DFT results

1. Ba3NS in C2/c: HSE06 calculated minimum direct band gap 0.37 eV
2. Ba2BiAlSe5 in Cmc2_1: r²SCAN+rVV10 calculated minimum direct band gap 2.24 eV, calculated band gap with SOC 1.58 eV
3. La6Ge3Se14 in P3: HSE06 calculated minimum direct band gap 1.91 eV, calculated band gap with SOC 1.77 eV
4. NaTlTcF6 in P-31c: r2SCAN calculated minimum direct band gap 2.85 eV, calculated band gap with SOC 2.74 eV
5. hexagonal Li2O2 in P6_3/mmc: GW (G₀W₀@r²SCAN) calculated minimum direct band gap 6.14 eV, QP renormalization factor Z_VBM 0.79, Z_CBM 0.81 [observed: optical gap = 3.0 eV (powder, 295 K, UV/Vis diffuse reflectance)]
6. KFeCl2F in P4/mmm: HSE06 calculated minimum direct band gap 4.26 eV
7. C6H8I4N4Pb in C2/c: HSE06 calculated minimum direct band gap 2.38 eV, calculated band gap with SOC 1.53 eV, calculated E_g^dir (with SOC) 1.53 eV
8. SiCH2Cl3 in P21/c: r²SCAN+rVV10 calculated minimum direct band gap 6.20 eV
9. CsPb2O4 in R3m: HSE06 calculated minimum direct band gap 2.79 eV, calculated band gap with SOC 2.77 eV, calculated E_g^dir (with SOC) 2.80 eV
10. CrGeTaN4 in P4_122: HSE06 calculated minimum direct band gap 1.51 eV
11. Ag2HgSnTe4 in I-42m: HSE06 calculated minimum direct band gap 0.27 eV, calculated band gap with SOC 0.00 eV
12. La4PdO7 in C2/m: GW (G₀W₀@r²SCAN) calculated minimum direct band gap 2.60 eV, QP renormalization factor Z_VBM 0.74, Z_CBM 0.76, calculated band gap with SOC 2.09 eV, calculated E_g^dir (with SOC) 2.58 eV
13. Al4SiO8 in C2/m: HSE06 calculated minimum direct band gap 6.68 eV [observed: Al4SiO8 (mullite, Pbam): band gap = 7.7 eV (single crystal, electron energy loss)]
14. Na2InVF8 in Cmmm: HSE06 calculated minimum direct band gap 3.71 eV
15. La2Hf3O9 in C2/c: HSE06 calculated minimum direct band gap 5.87 eV, calculated band gap with SOC 5.84 eV
16. wolframite InNbO4: HSE06 calculated minimum direct band gap 5.02 eV, calculated band gap with SOC 4.86 eV, mass density 6.26 g/cm³, ΔE vs. competing phases -42 meV per atom